First-principles data

At the r2SCAN meta-GGA level, rhombohedral Zr2Ir3Sn2 (R3m) shows a convex hull distance ΔE_hull of 33 meV per atom, a cohesive energy Ec of 6.36 eV atom⁻¹, a D(EF) of 0.49 per eV per atom, a bare Sommerfeld coefficient of 8.19 mJ/(mol K²), a D_calc of 12.44 g/cc and an energy of formation including the spin-orbit interaction of -0.735 eV atom⁻¹.
At the r2SCAN meta-GGA level, monoclinic TiV6Cr2 (C2/m) shows a convex hull distance ΔE_hull of 45 meV per atom, a cohesive energy Ec of 4.37 eV atom⁻¹, a D(EF) of 1.23 per eV per atom, a bare Sommerfeld coefficient of 26.19 mJ/(mol K²) and a D_calc of 6.34 g/cc.
According to r2SCAN meta-GGA, monoclinic Ba2SnGe (P21/m) has a convex hull distance ΔE_hull of 14 meV per atom, a cohesive energy Ec of 3.57 eV atom⁻¹, a D(EF) of 0.25 per eV per atom, a bare Sommerfeld coefficient of 2.32 mJ/(mol K²), a D_calc of 5.29 g/cc and an energy of formation including the spin-orbit interaction of -0.770 eV atom⁻¹.
According to r2SCAN meta-GGA, Ba2AuIn2 (C2/m) has a convex hull distance ΔE_hull of 86 meV per atom, a cohesive energy Ec of 3.08 eV atom⁻¹, a D(EF) of 0.75 per eV per atom, a bare Sommerfeld coefficient of 8.90 mJ/(mol K²), a D_calc of 6.80 g/cc and an energy of formation including the spin-orbit interaction of -0.631 eV atom⁻¹.
According to r2SCAN meta-GGA, orthorhombic ZrFeB4 (Pbam) has a convex hull distance ΔE_hull of 0.0 meV per atom, a cohesive energy Ec of 6.49 eV atom⁻¹, a D(EF) of 0.24 per eV per atom, a bare Sommerfeld coefficient of 3.42 mJ/(mol K²) and a D_calc of 5.98 g/cc.
According to r2SCAN meta-GGA, orthorhombic La2ZnGe6 (Cmce) has a convex hull distance ΔE_hull of 0.0 meV per atom, a cohesive energy Ec of 4.16 eV atom⁻¹, a D(EF) of 0.33 per eV per atom, a bare Sommerfeld coefficient of 7.11 mJ/(mol K²) and a D_calc of 6.57 g/cc.
According to r2SCAN meta-GGA, monoclinic CoNiSn6 (C2/m) has a convex hull distance ΔE_hull of 93 meV per atom, a cohesive energy Ec of 3.58 eV atom⁻¹, a D(EF) of 0.33 per eV per atom, a bare Sommerfeld coefficient of 6.32 mJ/(mol K²), a D_calc of 7.81 g/cc and an energy of formation including the spin-orbit interaction of 0.044 eV atom⁻¹.
According to r2SCAN meta-GGA, tetragonal Ta4Nb3Pd (P4/mmm) has a convex hull distance ΔE_hull of 50 meV per atom, a cohesive energy Ec of 6.97 eV atom⁻¹, a D(EF) of 0.94 per eV per atom, a bare Sommerfeld coefficient of 17.76 mJ/(mol K²), a D_calc of 13.06 g/cc and an energy of formation including the spin-orbit interaction of -0.070 eV atom⁻¹.
According to r2SCAN meta-GGA, tetragonal LaAg2GaSn (P4/nmm) has a convex hull distance ΔE_hull of 49 meV per atom, a cohesive energy Ec of 3.61 eV atom⁻¹, a D(EF) of 0.37 per eV per atom, a bare Sommerfeld coefficient of 4.40 mJ/(mol K²), a D_calc of 7.89 g/cc and an energy of formation including the spin-orbit interaction of -0.459 eV atom⁻¹.
According to r2SCAN+rVV10, monoclinic Ba2In2Bi2P (C2/m) has a convex hull distance ΔE_hull of 65 meV per atom, a cohesive energy Ec of 3.36 eV atom⁻¹, a D(EF) of 0.26 per eV per atom, a bare Sommerfeld coefficient of 4.34 mJ/(mol K²), a D_calc of 6.92 g/cc and an energy of formation including the spin-orbit interaction of -0.740 eV atom⁻¹.
According to r2SCAN+rVV10, monoclinic RbAgVTe3 (P21/m) has a convex hull distance ΔE_hull of 53 meV per atom, a cohesive energy Ec of 3.33 eV atom⁻¹, a D(EF) of 0.30 per eV per atom, a bare Sommerfeld coefficient of 4.20 mJ/(mol K²), a D_calc of 5.86 g/cc and an energy of formation including the spin-orbit interaction of -0.592 eV atom⁻¹.
At the r2SCAN meta-GGA level, tetragonal EuYIn2 (P4/mmm) shows a convex hull distance ΔE_hull of 4 meV per atom, a cohesive energy Ec of 3.38 eV atom⁻¹, a D(EF) of 0.72 per eV per atom, a bare Sommerfeld coefficient of 6.76 mJ/(mol K²) and a D_calc of 6.89 g/cc.
According to r2SCAN meta-GGA, tetragonal Ni7GaBi2As2 (I4/mmm) has a convex hull distance ΔE_hull of 68 meV per atom, a cohesive energy Ec of 3.97 eV atom⁻¹, a D(EF) of 0.37 per eV per atom, a bare Sommerfeld coefficient of 10.6 mJ/(mol K²), a D_calc of 9.21 g/cc and an energy of formation including the spin-orbit interaction of -0.144 eV atom⁻¹.
At the r2SCAN meta-GGA level, tetragonal V5CrMn4 (P4/mmm) shows a convex hull distance ΔE_hull of 4 meV per atom, a cohesive energy Ec of 4.16 eV atom⁻¹, a D(EF) of 0.43 per eV per atom, a bare Sommerfeld coefficient of 10.1 mJ/(mol K²) and a D_calc of 6.75 g/cc.
At the r2SCAN meta-GGA level, monoclinic Sc5S6 (C2/m) shows a convex hull distance ΔE_hull of 0.0 meV per atom, a cohesive energy Ec of 5.65 eV atom⁻¹, a D(EF) of 0.43 per eV per atom, a bare Sommerfeld coefficient of 11.2 mJ/(mol K²) and a D_calc of 3.31 g/cc.
According to r2SCAN meta-GGA, hexagonal LuNi5 (P6/mmm) has a convex hull distance ΔE_hull of 0.0 meV per atom, a cohesive energy Ec of 4.90 eV atom⁻¹, a D(EF) of 0.72 per eV per atom, a bare Sommerfeld coefficient of 10.20 mJ/(mol K²) and a D_calc of 10.04 g/cc.
According to r2SCAN meta-GGA, NaEu2O3 (Immm) has a convex hull distance ΔE_hull of 0.0 meV per atom, a cohesive energy Ec of 5.15 eV atom⁻¹, a D(EF) of 1.01 per eV per atom, a bare Sommerfeld coefficient of 14.28 mJ/(mol K²) and a D_calc of 6.85 g/cc.
At the r2SCAN meta-GGA level, FeRhCu (I4mm) shows a convex hull distance ΔE_hull of 86 meV per atom, a cohesive energy Ec of 4.74 eV atom⁻¹, a D(EF) of 0.13 per eV per atom, a bare Sommerfeld coefficient of 0.93 mJ/(mol K²) and a D_calc of 9.66 g/cc.
At the r2SCAN meta-GGA level, SrRhO2 (Cmcm) shows a convex hull distance ΔE_hull of 80 meV per atom, a cohesive energy Ec of 5.09 eV atom⁻¹, a D(EF) of 0.25 per eV per atom, a bare Sommerfeld coefficient of 2.36 mJ/(mol K²) and a D_calc of 6.11 g/cc.
According to r2SCAN meta-GGA, tetragonal MnFeAl (P4/nmm) has a convex hull distance ΔE_hull of 45 meV per atom, a cohesive energy Ec of 4.02 eV atom⁻¹, a D(EF) of 0.51 per eV per atom, a bare Sommerfeld coefficient of 3.57 mJ/(mol K²) and a D_calc of 5.70 g/cc.
According to r2SCAN+rVV10, orthorhombic In2Bi (Fmmm) has a convex hull distance ΔE_hull of 75 meV per atom, a cohesive energy Ec of 2.56 eV atom⁻¹, a D(EF) of 0.42 per eV per atom, a bare Sommerfeld coefficient of 2.97 mJ/(mol K²), a D_calc of 8.68 g/cc and an energy of formation including the spin-orbit interaction of 0.052 eV atom⁻¹. As measured, In2Bi (P63/mmc) has a Sommerfeld coefficient of 10.62 mJ/(mol K²) (at a low temperature, by relaxation calorimetry, on a polycrystal).
According to r2SCAN meta-GGA, TaPdAu4 (C2/m) has a convex hull distance ΔE_hull of 78 meV per atom, a cohesive energy Ec of 4.38 eV atom⁻¹, a D(EF) of 0.50 per eV per atom, a bare Sommerfeld coefficient of 7.08 mJ/(mol K²), a D_calc of 17.67 g/cc and an energy of formation including the spin-orbit interaction of -0.112 eV atom⁻¹.
At the r2SCAN meta-GGA level, monoclinic Pt3Au7 (C2/m) shows a convex hull distance ΔE_hull of 36 meV per atom, a cohesive energy Ec of 4.06 eV atom⁻¹, a D(EF) of 0.40 per eV per atom, a bare Sommerfeld coefficient of 9.5 mJ/(mol K²), a D_calc of 19.43 g/cc and an energy of formation including the spin-orbit interaction of 0.033 eV atom⁻¹.
At the r2SCAN meta-GGA level, cubic Lu2Nb2O7 (Fd-3m) shows a convex hull distance ΔE_hull of 89 meV per atom, a cohesive energy Ec of 7.02 eV atom⁻¹, a D(EF) of 0.03 per eV per atom, a bare Sommerfeld coefficient of 0.9 mJ/(mol K²) and a D_calc of 8.10 g/cc.